First-principles data

* ordered Hf0.6Zr0.4S1.2Se0.8 [P3m1], zirconium-site lanthanum (next to 6 S), substitution level 1/6: r2SCAN+D3(BJ) lattice constant a 3.708 Å, lattice constant c 30.09 Å, mean distance from the doped site to its 6 nearest neighbours 2.901 Å, change in volume per atom 1.120 %
* PdTaTiHf [P4mm]: r2SCAN meta-GGA lattice constant a 3.230 Å, lattice constant c 6.765 Å
* AlGaHgSe3Te [P1]: HSE06 hybrid DFT lattice constant a 5.882 Å, lattice constant b 5.956 Å, lattice constant c 6.859 Å, density 5.628 g/cm³, mean distance to the nearest neighbour 2.479 Å
* Gd4GaSbS9 [Aea2]: vdW-DF3-opt2 lattice constant a 13.546 Å, lattice constant b 13.846 Å, lattice constant c 14.064 Å; vs experimental value: a = 13.573, b = 13.896, c = 14.098 Å (293 K, diffraction, on the paper's own axes)